Simulation summary

| crystal | symmetry | system | observed | functional | average linear thermal expansion coefficient at 300 K [10⁻⁶/K] | average Grüneisen parameter at 300 K | constant-pressure heat capacity at 300 K [J/(mol K)] | 298.15 K entropy [J/(mol K)] |
|---|---|---|---|---|---|---|---|---|
| Nb | Im-3m | at 3 GPa | Nb (Im-3m) at ambient pressure: Grüneisen parameter = 1.7, heat capacity = 24.2 J/(mol K) (273 to 373 K, mean over range), standard entropy = 36.4 J/(mol K) (298.15 K, evaluated compilation); Nb (bcc, Im-3m) at ambient pressure: linear thermal expansion coefficient = 7.1 10⁻⁶/K (291 to 373 K, 99.92% pure) | PET-OMAD-S (machine-learned potential) | 8.318 | 1.700 | 24.25 | 36.54 |